Simulation summary

According to r²SCAN+rVV10, Cu3TaTe3S (No. 160) has a rms displacement at 298 K (Cu, c) of 0.121 Å, a rms displacement at 298 K (Cu, perpendicular to c) of 0.113 Å, a rms displacement at 298 K (Ta, c) of 0.087 Å, a rms displacement at 298 K (Ta, perpendicular to c) of 0.079 Å, a rms displacement at 298 K (Te, c) of 0.108 Å and a rms displacement at 298 K (Te, perpendicular to c) of 0.096 Å.
According to optB88-vdW, BiNbO4 (I41/a) has a volume of 13.9 Å³/atom. As measured, BiNbO4 (P-1) has a volume of 13.55 Å³/atom (diffraction).
At the r2SCAN level, NaBaFeH6 (F-43m) shows a quadrupole coupling size (Ba) of 8.02 MHz, a highest NQR line (Ba) of 4.01 MHz, a field gradient Vzz (Fe) of -16.5 ×10²¹ V/m², a field gradient's asymmetry (Fe) of 0.00, a field gradient Vzz (H) of 0.88 ×10²¹ V/m² and a field gradient's asymmetry (H) of 0.29.
At the r2SCAN level, Pd9Pb (No. 65) shows a bulk modulus of 166 GPa.